r²SCAN+rVV10 predicts that monoclinic F4 O4 P2 Sr1 in C2/c has a ρ<sub>calc</sub> of 3.70 g/cm³, an energy above the convex hull of competing phases of 9 meV/atom and a cohesion energy of 5.12 eV/atom.
DFT-PBE predicts that hexagonal Ag6 Te3 Tl1 in P6<sub>3</sub> has a ρ<sub>calc</sub> of 8.07 g/cm³, an energy above the convex hull of competing phases of 17 meV/atom, a cohesion energy of 2.54 eV/atom and a density of states at the Fermi energy of 0.18 per eV per atom.
PBE+D3(BJ) gives a nanosheet of monoclinic Hf3 Se8 Zr1 in P2/m (1 monolayer) a surface IP of 5.47 eV.
DFT-PBEsol predicts that orthorhombic Ge2 O6 Zr1 in Immm has an orientationally averaged effective hole mass (harmonic average) of 1.614 m₀.
SevenNet-0 (machine-learned potential) gives monoclinic Mn1 S2 Se2 Ti2 in C2/m a lowest q = 0 optical phonon frequency ν<sub>opt</sub> (minus sign if imaginary) of 76.25 1/cm.
DFT-r2SCAN gives tetragonal Na2 Pd1 in I4/mcm a ρ<sub>calc</sub> of 3.62 g/cm³, an energy above the convex hull of competing phases of 10 meV/atom, a cohesion energy of 2.17 eV/atom and a density of states at the Fermi energy of 0.28 per eV per atom.
r²SCAN+D4 predicts that trigonal Bi1 I1 Te1 in P3m1 has a volume of 39.1 Å³/atom.
r²SCAN+rVV10 gives triclinic Br4 Ga2 I3 K1 in P1 an energy above the convex hull of competing phases of 15 meV/atom.
DFT-PBE gives TiAl3-type VPd<sub>3</sub> a ρ<sub>calc</sub> of 10.44 g/cm³, an energy above the convex hull of competing phases of -17 meV/atom, a cohesion energy of 4.39 eV/atom and a density of states at the Fermi energy of 0.79 per eV per atom.
r²SCAN+rVV10 predicts that orthorhombic C4 Na1 in Cmcm (spin polarization neglected) has a ρ<sub>calc</sub> of 2.27 g/cm³, a cohesion energy of 6.32 eV/atom and a density of states at the Fermi energy of 0.231 per eV per atom.
rev-vdW-DF2 predicts that purple plague (AuAl2) in Fm-3m has a mean density of states in a window of roughly ±0.2 eV centred on E<sub>F</sub> of 0.305 states/eV per atom, a mean Fermi velocity ⟨v<sub>F</sub>⟩ of 10.88 10⁵ m/s, a ħω_p (directional average) of 7.588 eV and a direction-averaged ρλ of 10.22 10⁻¹⁶ Ω m².
DFT-r2SCAN predicts that monoclinic Au1 Cu1 Se4 in P2<sub>1</sub>/m has a volume of 22.6 Å³/atom. Experiment gives it a volume of 21.67 Å³/atom (diffraction).
DFT-r2SCAN gives tetragonal I3 K1 in P4/mmm a magnetization M of 0.00 Bohr magnetons per atom.
DFT-PBEsol gives Ba in Fm-3m a ρ<sub>calc</sub> of 3.895 g/cm³, a mean distance to the closest neighbouring atom of 4.358 angstrom, a lattice parameter a of 6.164 angstrom and a minimum nearest-neighbour distance for Ba of 4.358 angstrom. In the lab, Ba (bcc, Im-3m) shows a density of 3.59 g/cm³ (293 K, X-ray diffraction).
DFT-r2SCAN gives La4As3Te in R-3m a magnetization M of 0.00 Bohr magnetons per atom.
r²SCAN+rVV10 gives monoclinic Pd1 S1 Se1 in C2/m a ρ<sub>calc</sub> of 6.23 g/cm³, an energy above the convex hull of competing phases of 42 meV/atom, a cohesion energy of 3.70 eV/atom and a density of states at the Fermi energy of 0.09 per eV per atom.